Calculated properties

crystal	space group	experiment	method	remark	K<sub>0</sub> [GPa]
Ti<sub>2</sub>RuNi<sub>2</sub>Si<sub>5</sub>	P4/mmm	-	PET-OMat-S (machine-learned potential)	-	163
Fe<sub>5</sub>GaGe<sub>2</sub>	I4/mmm	-	r2SCAN	-	133
InGa<sub>2</sub>NAs<sub>2</sub>	Imm2	-	PBEsol	-	84
CsCuCdSe<sub>2</sub>	Cmme	-	PBEsol	-	20
MgRhIn	Fdd2	-	r2SCAN	-	111
Rb<sub>2</sub>BaCd<sub>2</sub>O<sub>4</sub>	C2/m	-	MACE-MPA-0+D3(BJ) (machine-learned potential)	-	42
La5Ru3Al2	I213	-	r2SCAN	-	72
FeAs<sub>4</sub>	C222<sub>1</sub>	-	r2SCAN	-	111
V<sub>3</sub>CrFe<sub>2</sub>	P-3m1	-	r2SCAN	-	106
Al<sub>5</sub>N<sub>2</sub>P<sub>2</sub>As	Imm2	-	MACE-MPA-0 (machine-learned potential)	doubtful: it relaxed to a cell whose proportions differ from the given one's by over 8%	106
LuRu	Pm-3m	-	r2SCAN	-	136
orthorhombic RuB<sub>2</sub>	-	bulk modulus = 281 GPa (X-ray diffraction under pressure)	r2SCAN	-	297